Computed values

According to r2SCAN+U, PaVF6 (Fm-3m) has a maximum local magnetic moment of 2.26 μ_B, a saturation magnetization of 0.30 T and an E(lowest non-FM order) − E(FM) of 1 meV per magnetic atom.
According to DFT-r2SCAN, NaLiCoN (Amm2) has a maximum local magnetic moment of 1.39 μ_B, a saturation magnetization of 0.00 T and an E(lowest non-FM order) − E(FM) of -345 meV per magnetic atom.
According to DFT-r2SCAN, RbMnCrF6 (F-43m) has a maximum local magnetic moment of 4.21 μ_B, a saturation magnetization of 0.71 T and an E(lowest non-FM order) − E(FM) of 10 meV per magnetic atom.
According to DFT-r2SCAN, VZn3 (P4/mmm) has a maximum local magnetic moment of 1.69 μ_B, a saturation magnetization of 0.00 T, a Fermi-level spin polarization magnitude of 0.0 % and an E(lowest non-FM order) − E(FM) of -73 meV per magnetic atom.
According to DFT-r2SCAN, CsMnCrS2 (Cccm) has a maximum local magnetic moment of 3.87 μ_B and a saturation magnetization of 0.00 T.
According to DFT-PBE, LaCeAsTe (P21/m) has a maximum local magnetic moment of 0.90 μ_B, a saturation magnetization of 0.10 T, a Fermi-level spin polarization magnitude of 67 % and an E(lowest non-FM order) − E(FM) of 1 meV per magnetic atom.
At the r2SCAN+rVV10 level, La2NiTcO6 (P63/mmc) shows a maximum local magnetic moment of 1.53 μ_B, a saturation magnetization of 0.00 T and an E(lowest non-FM order) − E(FM) of -78 meV per magnetic atom.
According to r2SCAN+U, Na7V2F11 (C2/m) has a maximum local magnetic moment of 2.21 μ_B, a saturation magnetization of 0.00 T and an E(lowest non-FM order) − E(FM) of -11 meV per magnetic atom.
According to r2SCAN+rVV10, Na2CuCl2F2 (I4/mmm) (remark: the magnetic order is undecided) has a maximum local magnetic moment of 0.70 μ_B, a saturation magnetization of 0.10 T, a Fermi-level spin polarization magnitude of 100 % and an E(lowest non-FM order) − E(FM) of 0.0 meV per magnetic atom.
At the DFT-r2SCAN level, Sr2HfNbO6 (P21/c) shows a maximum local magnetic moment of 0.32 μ_B, a saturation magnetization of 0.00 T, a Fermi-level spin polarization magnitude of 0.0 % and an E(lowest non-FM order) − E(FM) of -8.1 meV per magnetic atom.
At the r2SCAN+rVV10 level, CrBr2F (Immm) shows a maximum local magnetic moment of 2.42 μ_B, a saturation magnetization of 0.00 T and an E(lowest non-FM order) − E(FM) of -23 meV per magnetic atom.
At the DFT-r2SCAN level, LaEuHf2N4 (R-3m) shows a maximum local magnetic moment of 6.51 μ_B, a saturation magnetization of 0.00 T, a Fermi-level spin polarization magnitude of 0.0 % and an E(lowest non-FM order) − E(FM) of -6 meV per magnetic atom.
According to DFT-r2SCAN, W2Mn3B5 (Cmcm) has a maximum local magnetic moment of 2.65 μ_B, a saturation magnetization of 0.96 T, a Fermi-level spin polarization magnitude of 28 % and an E(lowest non-FM order) − E(FM) of 21 meV per magnetic atom.
At the DFT-r2SCAN level, Ag6Ni5O8 (P2/m) (remark: the magnetic order is undecided) shows a maximum local magnetic moment of 1.55 μ_B, a saturation magnetization of 0.08 T, a Fermi-level spin polarization magnitude of 53 % and an E(lowest non-FM order) − E(FM) of -74 meV per magnetic atom.
At the PBE+U level, SrLa3Co2O8 (Cm) (remark: the magnetic order is undecided) shows a maximum local magnetic moment of 2.44 μ_B, a saturation magnetization of 0.18 T and an E(lowest non-FM order) − E(FM) of 0.0 meV per magnetic atom.
At the r2SCAN+rVV10 level, sodium nickel fluoride (Pm-3m) shows a maximum local magnetic moment of 1.66 μ_B, a saturation magnetization of 0.00 T and an E(lowest non-FM order) − E(FM) of -135 meV per magnetic atom. When NaNiF3 (perovskite, Pnma) is measured, the ordered moment is 2.2 μB (for Ni, neutron diffraction). When NaNiF3 (phase not stated) is measured, the saturation moment per atom is 0.0118 μB (in a saturating field, 77 K, weak ferromagnetic moment of canted antiferromagnet).
According to DFT-PBE, plutonium tetraboride (P4/mbm) has a maximum local magnetic moment of 4.41 μ_B, a saturation magnetization of 0.00 T, a Fermi-level spin polarization magnitude of 0.0 % and an E(lowest non-FM order) − E(FM) of -133 meV per magnetic atom.
According to DFT-r2SCAN, AcMn2GeN (Cmcm) has a maximum local magnetic moment of 3.27 μ_B, a saturation magnetization of 0.00 T and an E(lowest non-FM order) − E(FM) of -311.6 meV per magnetic atom.
According to r2SCAN+U, CuFeO(SO4) (C2/c) has a maximum local magnetic moment of 3.43 μ_B, a saturation magnetization of 0.00 T and an E(lowest non-FM order) − E(FM) of -33.2 meV per magnetic atom.
According to DFT-r2SCAN, Y2CuO4 (I4/mmm) has a maximum local magnetic moment of 0.48 μ_B, a saturation magnetization of 0.00 T and an E(lowest non-FM order) − E(FM) of -49 meV per magnetic atom.
According to r2SCAN+U, lanthanum nickel manganite (I4/m) has a maximum local magnetic moment of 2.73 μ_B, a saturation magnetization of 0.50 T and an E(lowest non-FM order) − E(FM) of 29 meV per magnetic atom. Measurements on La2NiMnO6 (P21/c) find a net moment of 0.495 μB/atom (roughly, at 5 K, from the saturation magnetisation, on a polycrystal). Measurements on La2NiMnO6 (double perovskite) find an ordered moment of 3 μB (ceramic, for Mn, neutron diffraction).
At the r2SCAN+U level, MgHgCoWO6 (P1) (remark: the magnetic order is undecided) shows a maximum local magnetic moment of 2.97 μ_B, a saturation magnetization of 0.17 T and an E(lowest non-FM order) − E(FM) of 0.0 meV per magnetic atom.
At the DFT-r2SCAN level, LiMn6ZnC2 (Imm2) shows a maximum local magnetic moment of 3.14 μ_B, a saturation magnetization of 0.00 T, a Fermi-level spin polarization magnitude of 0.0 % and an E(lowest non-FM order) − E(FM) of -15.8 meV per magnetic atom.
According to DFT-r2SCAN, Ti4CuGe (I422) has a maximum local magnetic moment of 0.54 μ_B, a saturation magnetization of 0.00 T, a Fermi-level spin polarization magnitude of 0.0 % and an E(lowest non-FM order) − E(FM) of -14.3 meV per magnetic atom.
At the r2SCAN+rVV10 level, Np2Se3S (Pmma) shows a maximum local magnetic moment of 3.53 μ_B and a Fermi-level spin polarization magnitude of 89 %.
According to r2SCAN+U, cobalt hexafluorosilicate (R-3) (remark: the magnetic order is undecided) has a maximum local magnetic moment of 2.67 μ_B, a saturation magnetization of 0.00 T and an E(lowest non-FM order) − E(FM) of 0.0 meV per magnetic atom.
According to r2SCAN+rVV10, YbScAs (I4/mmm) (remark: the magnetic order is undecided) has a maximum local magnetic moment of 0.42 μ_B, a saturation magnetization of 0.12 T, a Fermi-level spin polarization magnitude of 53 % and an E(lowest non-FM order) − E(FM) of 4 meV per magnetic atom.
At the r2SCAN+U level, spinel ZnFeCrO4 (Imma) shows a maximum local magnetic moment of 4.00 μ_B, a saturation magnetization of 0.32 T and an E(lowest non-FM order) − E(FM) of -39 meV per magnetic atom.
According to r2SCAN+rVV10, sodium hexabromorhenate (P42/mnm) has a maximum local magnetic moment of 1.96 μ_B, a saturation magnetization of 0.00 T and an E(lowest non-FM order) − E(FM) of -9 meV per magnetic atom.
According to r2SCAN+U, lithium hexafluoroferrate (Fm-3m) has a maximum local magnetic moment of 4.06 μ_B, a saturation magnetization of 0.00 T and an E(lowest non-FM order) − E(FM) of -2 meV per magnetic atom.
At the DFT-PBE level, ScFe2Rh5 (P4/mmm) shows a maximum local magnetic moment of 2.88 μ_B, a saturation magnetization of 0.00 T, a Fermi-level spin polarization magnitude of 0.0 % and an E(lowest non-FM order) − E(FM) of -103 meV per magnetic atom.
According to r2SCAN+U, AgCoF4 (Cmmm) has a maximum local magnetic moment of 3.03 μ_B, a saturation magnetization of 0.00 T and an E(lowest non-FM order) − E(FM) of -7 meV per magnetic atom.